Computed values

Formula; Space group; Case; Method; Remark; Result; lab value
Pt4CoAl5; P4/mmm; on the lattice of Rh4CoAl5; GGA-PBEsol; -; magnetization M 0.06 μB/atom; -
ZnCd2Se2S; Cmc21, No. 36; N substituting for Se; r2SCAN+rVV10 with HSE06 band edges; further charges may be stable; "no. of unpaired e⁻ (charge 0) 1; no. of unpaired e⁻ (charge -1) 0.00"; -
ordered Sr2.5Ca0.5Ir2O9; Pc, No. 7; -; r²SCAN; -; V/N 14.2 A^3/atom; -
Ir(110)/GeS monolayer; -; -; r2SCAN+rVV10; the sheet didn't stay whole; "ideal work of separation (unrelaxed) 3.823 J/m2; interfacial spacing 1.677 angstrom; contact work function 4.820 eV"; -
YScAg4; Cmmm; -; r²SCAN; -; "mean atoms-in-molecules (AIM) basin volume for Y 15.1 Å3; mean atoms-in-molecules (AIM) basin volume for Sc 12.0 Å3; mean atoms-in-molecules (AIM) basin volume for Ag 23.1 Å3"; -
vanadium(III) sulfide (V2S3); P-1, No. 2; -; r²SCAN; -; "stiffness coefficient c45 1.3 GPa; stiffness coefficient c46 1.5 GPa; stiffness coefficient c56 1.6 GPa"; -
RbAgInBr6; C2; -; r2SCAN+rVV10; -; CBM effective mass 8.00 mₑ; -
β-magnesium molybdate; C2/m, No. 12; gap: own, wavelength: 589, thickness: 500; r2SCAN with independent particles and r2SCAN's gap, at 589 nm; -; "real part of the refractive index at 589 nm (provided the direct gap exceeds the photon energy) 2.10; birefringence at 589 nm (if below the direct band gap) 0.047"; -
CuZnNiF6; P42nm; -; r2SCAN+U; -; "E above hull 21 meV per atom; crystal density 4.95 g cm⁻³"; -
filled β-cristobalite-type TaCsN2; -; -; r²SCAN; doubtful; hole conductivity effective mass (directional harmonic mean) 0.516 mₑ; -
H4CuO2Cl2; Pmna, No. 53; at p = 5 GPa; r2SCAN+D3(BJ); -; "unit-cell parameter a 7.713 angstrom; b-axis lattice constant 3.494 angstrom; unit-cell parameter c 6.868 angstrom; crystal density 3.058 g cm⁻³; average nearest-neighbor distance 1.313 angstrom; shortest center-to-vertex distance in the Cl coordination polyhedron 2.016 angstrom"; "H4CuO2Cl2 (eriochalcite, orthorhombic, Pmna) at ambient pressure: density = 2.51 g/cm³; H4CuO2Cl2 (Pmna): a = 8.056, b = 3.728, c = 7.395 Å (diffraction, on the paper's own axes)"
Au-In compound Au10In3; P63/m, No. 176; -; r²SCAN; -; "rigidity modulus 18.2 GPa; Young's modulus 52.3 GPa; Poisson's ratio ν 0.43; crystal density 16.2 g cm⁻³; incompressibility K 132 GPa; universal anisotropy 0.03"; -
RbTiO(PO4); Pna21; -; PBE+D3; -; V/N 14.1 A^3/atom; volume = 14.00 Å³/atom (diffraction)
GaCo3Ta3SiAs; C2221, No. 20; -; r²SCAN; -; high-frequency dielectric constant ε∞ (r2SCAN) 18.60; -
Pd6AuCu2Sn3; Pmmm; -; HSEsol; -; DOS within ~0.4 eV of EF 0.337 states/eV per atom; -
Fe-Ni-Zn compound FeNi3Zn; C2/m, No. 12; -; r²SCAN; -; magnetization M 0.91 μB/atom; -
CsZn2BO3Cl2; R32, No. 155; for T = 300 K; r²SCAN; -; frequency ω at which the normalized cumulative κL reaches 90% 185 cm⁻¹; -
BaLa2Ta2N6; I4/mmm; at 600 K; r²SCAN; -; "phononic part of the thermal conductivity 2.8 W/(m K); lattice thermal conductivity without isotope scattering 2.8 W/(m K); phonon thermal conductivity κph in grains of size 100 nm 2.5 W/(m K); phononic thermal diffusivity 1.2 mm²/s; volumetric specific heat at constant volume 2.41 MJ/(m³ K); mode-heat-capacity-weighted average anharmonic linewidth as a percentage of frequency 6.4"; -
Dy-Ni-Zn compound Dy4NiZn; F-43m, No. 216; (100)-oriented surface, without spin polarization; r²SCAN; -; surface formation energy 1.20 J/m2; -
PaOs3B; Pm-3m; -; r²SCAN; -; "rigidity modulus 145 GPa; Young's modulus 373 GPa"; -
Y-Mg-Al compound YMgAl; P63/mmc, No. 194; -; r²SCAN; -; "Y-site Vzz -4.61 ×10²¹ V/m²; asymmetry parameter of the electric field gradient at Y 0.00; Mg-site Vzz 0.09 ×10²¹ V/m²; asymmetry parameter of the electric field gradient at Mg 0.00; absolute value of eQV_zz/h at the magnesium nucleus 0.441 MHz; position of the highest-frequency peak in the magnesium NQR spectrum 0.132 MHz"; -
ordered Ta0.5Nb0.5PtSe3Te; P3m1, No. 156; superlattice with a 1 + 1 repeat; HSE06+D3(BJ); -; DOS within ~0.4 eV of EF 0.282 states/eV per atom; -
thallium ytterbium selenide (TlYbSe2); P63/mmc, No. 194; -; GGA-PBEsol; -; "stiffness matrix element C33 86.98 GPa; stiffness matrix element C44 27.06 GPa; VRH Poisson's ratio 0.266; polycrystalline P-wave velocity 3.129 km s⁻¹; S-wave velocity of the polycrystalline material 1.767 km s⁻¹; Debye characteristic temperature from elastic data 195.3 K"; -
Mg-Ti-Au compound Mg3TiAu12; P4/mmm, No. 123; -; r²SCAN; -; "smallest gold–gold separation d_min 2.88 angstrom; Ti–Au nearest-neighbor distance 2.88 angstrom; Mg–Au nearest-neighbor distance 2.90 angstrom"; -